Q: What does DFT (r2SCAN) give for AgPt3B (Imm2)?
A: The 400–700 nm absorption cross section per volume of a sphere in water in the small-particle limit is 19 μm²/μm³ and the 700–1350 nm absorption cross section per volume of a sphere in water in the small-particle limit is 4.8 μm²/μm³.

Q: What does r²SCAN with HSE06 band edges give for B on Si's site in K6Si2O7 (P21/c)?
A: The E_ZPL (electron capture, initial charge 0) is 2.71 eV, the relaxation energy E_rel (electron capture, initial charge 0) is 1.64 eV, the mean phonon energy ħω for electron capture at q = 0 is 60 meV and the lower limit on the Huang–Rhys factor for electron capture by a center of charge 0 is 27.3.

Q: What does SevenNet-0+D3(BJ) (machine-learned potential) give for InAl3P4S12Se4 (P1)?
A: The formation energy from the elements is -0.5 eV/atom.

Q: What does DFT (r2SCAN) give for Al5Pd2Zr (I4/mmm)?
A: The unscreened free-carrier plasma energy ħω_p is 3.97 eV, the smallest eigenvalue of the unscreened plasma frequency tensor is 2.72 eV, the energy of the lowest plasmon mode is 17.17 eV, the total solar absorptance of an opaque surface is 44 %, the visible light transmission (VLT) through a 10 nm film is 18 % and the spectral width of the hyperbolic regime is 0.00 eV.

Task: estimate the DFT (r2SCAN) result for Am4CeN5 (R-3m).
Answer: magnitude of the Am spin magnetic moment with spin-orbit coupling 5.42 Bohr magnetons

Task: estimate the DFT (r2SCAN) result for Zn3Cu2Pt (P-3m1).
Answer: per-atom electron population of the occupied Pt(5d) states 9.4, centre of gravity of the occupied Pt 5d states with respect to the Fermi energy -3.68 eV, per-atom electron population of the occupied Cu(3d) states 9.8, centre of gravity of the occupied Cu 3d states with respect to the Fermi energy -3.28 eV, per-atom electron population of the occupied Zn(3d) states 10 and centre of gravity of the occupied Zn 3d states with respect to the Fermi energy -7.67 eV

Q: What does DFT (r2SCAN) give for CoCsC4O4 (I-4)?
A: The magnitude of the Co quadrupole coupling constant is 0.480 MHz, the maximum cobalt nuclear quadrupole resonance (NQR) frequency is 0.103 MHz, the principal component of the electric field gradient at the carbon site is -6.46 ×10²¹ V/m², the ηQ(C) is 0.02, the principal component of the electric field gradient at the oxygen site is -0.197 ×10²¹ V/m² and the ηQ(O) is 0.17.

Q: What does DFT (r2SCAN) give for Li4Ca3Si2N6 (C2/m)?
A: The dω_max/dP is 6.9 cm-1/GPa, the Grüneisen parameter of the highest-frequency mode is 0.82, the minimum mode Grüneisen parameter for frequencies at or above 50 cm-1 is 0.5 and the elastic bulk modulus is 106 GPa.

Task: estimate the DFT (r2SCAN) result for AlBaGe (P63/mmc).
Answer: λ at the reflectance dip 460 nm and reflectance at the dip minimum 34 %

Q: What does DFT (r2SCAN) give for Ga3Mn2Sc4C3 (C2/c)?
A: The volume is 15 A^3/atom.

Q: What does DFT (r2SCAN) give for AlZnPSe (R3m) (600 K)?
A: The cubic force at classical thermal amplitudes (% of harmonic) is 25, the percentage contribution of four-phonon processes to the scattering of heat-carrying phonons is 21 and the wave-like tunneling share of κL in percent is 1.

Task: estimate the DFT (r2SCAN) result for SnZr3O8 (P-43m).
Answer: max. EO coefficient rij 3.55 pm/V, max. electro-optic FOM (n³r) 39.7 pm/V, highest n³r normalized by the relative permittivity in the field direction 1.12 pm/V and refractive index (RI) 2.237

Q: What does r²SCAN+U give for Ce2CsBr7 (Pnma)?
A: The energy offset ΔE to the next same-spin valence band is 0.00 eV and the depth of the opposite-spin valence-band top below the VBM is 1.17 eV.

Q: What does G₀W₀@r²SCAN give for cadmium(II) telluride (CdTe) (start: r²SCAN)?
A: The minimum direct G0W0 band gap (r2SCAN starting point) is 1.80 eV and the G₀W₀/r²SCAN gap difference Eg(direct) − Eg(fundamental) is 0.00 eV.
Experimentally, it has a band gap of 1.44 eV.

Task: estimate the DFT (r2SCAN) result for pyrochlore Ir2In2O7.
Answer: averaged In self-IFC 154 N/m, averaged Ir self-IFC 633 N/m and averaged O self-IFC 218 N/m

Q: What does r²SCAN+rVV10 give for AlP (110) (F-43m) on top of V2MoO8 (010) (Cmm2)?
A: The minimum interfacial distance is 1.67 Å.